Computed values

According to r²SCAN with HSE06 band edges, F on the O site (F_{O}) in sapphire (alumina) (Δμ at the growth limit of lowest defect ΔH_f) (remark: further charges may be stable) has a formation energy with Fermi level at valence band top (charge +1) of -3.90 eV and a formation energy with Fermi level at valence band top (charge -1) of 11.46 eV.
At the r2SCAN level, tetragonal strontium cobalt germanide SrCo2Ge2 (space group No. 139) shows a bulk modulus of 71 GPa.
According to r2SCAN, monoclinic ordered Sc2Se0.5S2.5 (space group No. 12) (T/K = 300) has a frequency below which heat is carried (50%) of 66 cm-1 and a frequency below which heat is carried (90%) of 167 cm-1.
According to r²SCAN+rVV10, monoclinic AmO2(IO3)2 (space group No. 14) has a nearest neighbours (Am–O) of 1.73 Å and a nearest neighbours (I–O) of 1.80 Å.
According to r2SCAN, monoclinic Ag2Zn5Ga4 intermetallic (space group No. 12) has a field gradient Vzz (Ag) of -3.00 ×10²¹ V/m² and a field gradient's asymmetry (Ag) of 0.59.
At the r2SCAN level, rhombohedral scandium hafnium nitride Sc2HfN2 (space group No. 166) shows a log moment slope with log volume of 0.16 and a hydrostatic bulk modulus of 142 GPa.
According to r2SCAN, the (10-1) surface of BaCrSeO6 (space group C2) (ending in O over BaCrSeO3, from the bulk band edges) has a surface electron affinity of 4.4 eV.
At the PET-MAD-S 1.6 (machine-learned potential) level, CuAg2Al (space group I4/mmm) shows a bulk modulus of 103 GPa.
According to r2SCAN, hexagonal dysprosium copper tin sulfide Dy3CuSnS7 (space group No. 173) has a volume of 21 Å³ per atom.
At the QSGW with the vertex level, tetragonal Zn3P2S8 (space group No. 118) (r²SCAN-relaxed geometry) shows a theoretical band gap of 4.4 eV. Experiment gives it a band gap of 3.12 eV (optical).
At the r²SCAN+SOC level, orthorhombic TaFeNiRu intermetallic (space group No. 47) shows an orbital moments (spins along c, Ta) of -0.020 μB.
At the r2SCAN level, orthorhombic barium calcium tin oxide BaCaSn2O6(010) surface (space group No. 31) (2 O termination above BaSn2O) shows an outer atoms move out from slab middle (O) of -0.30 Å.
According to r2SCAN, Pb2B2O5 (space group P1) (remark: signs depend on the cell's orientation) has a piezoelectric stress coefficient (e11) of -0.18 C/m², a piezoelectric stress coefficient (e12) of 0.06 C/m², a piezoelectric stress coefficient (e13) of 0.08 C/m², a piezoelectric stress coefficient (e14) of 0.24 C/m², a piezoelectric stress coefficient (e15) of -0.12 C/m² and a piezoelectric stress coefficient (e16) of -0.15 C/m².
According to r2SCAN, cubic Sc6Os7Al16 intermetallic (space group No. 225) has a plasma frequency of 2.57 eV, a rms Fermi velocity of 3.17 ×10⁵ m/s and a resistivity times mean free path of 26.0 ×10⁻¹⁶ Ω m².
According to HSE06, IrRuGe (space group P-62m) has a density of states within about 0.2 eV of the Fermi level of 0.457 states/eV per atom.
At the HSE06+D3(BJ) level, C6H5ClN2 (space group P-1) (at 2 GPa) shows a theoretical band gap of 3.6 eV.
According to r²SCAN+rVV10, C15H14N4O (space group P-1) has an energy above hull of 225 meV/atom, a cohesive energy of 5.05 eV/atom and a density of 1.44 g/cm³.
At the r2SCAN level, tetragonal Ir2MoGa intermetallic (space group No. 123) shows a shear modulus of 139 GPa, a Young's modulus of 358 GPa, a Poisson ratio of 0.29, a density of 16 g/cm³, a hydrostatic bulk modulus of 286 GPa and a universal anisotropy index of 0.41.
According to MACE-MPA-0 (machine-learned potential), orthorhombic TaIr intermetallic (space group No. 65) has a lowest optical phonon at the zone centre (negative if imaginary) of -56.07 cm⁻¹.
At the r2SCAN level, tetragonal lanthanum gold zinc germanide LaAuZn2Ge (space group No. 107) shows an electrons per atom (filled shells, La 5d) of 2.4, a band centre from the Fermi level (filled shells, La 5d) of -2.60 eV, an electrons per atom (filled shells, La 4f) of 0.2, a band centre from the Fermi level (filled shells, La 4f) of -1.88 eV, an electrons per atom (filled shells, Au 5d) of 9.6 and a band centre from the Fermi level (filled shells, Au 5d) of -5.10 eV.
At the BLYP+D3 level, stannite copper cadmium tin selenide (uniaxially strained by +4.5% along [001]) shows an energy relative to the unstrained cell of 4.238 meV/atom and a uniaxial stress, positive in tension of 1.399 GPa.
According to r2SCAN, La3MoC3 (space group Cmcm) has a states at the Fermi level per eV per atom of its element (La 5d) of 0.39, a states at the Fermi level per eV per atom of its element (La 4f) of 0.034, a states at the Fermi level per eV per atom of its element (Mo 4d) of 0.29 and a states at the Fermi level per eV per atom of its element (C 2p) of 0.081.
According to r2SCAN, rhombohedral YbPuRu2 intermetallic (space group No. 166) has a site moments (Yb) of -0.38 μB, a site moments (Pu) of 3.95 μB and a site moments (Ru) of -0.56 μB.
At the r2SCAN level, tetragonal TiFeGa2 intermetallic (space group No. 123) shows an electrons per atom (filled shells, Ti 3d) of 3.0, a band centre from the Fermi level (filled shells, Ti 3d) of -1.63 eV, an electrons per atom (filled shells, Fe 3d) of 6.7, a band centre from the Fermi level (filled shells, Fe 3d) of -2.43 eV, an electrons per atom (filled shells, Ga 4s) of 1.1 and a band centre from the Fermi level (filled shells, Ga 4s) of -6.88 eV.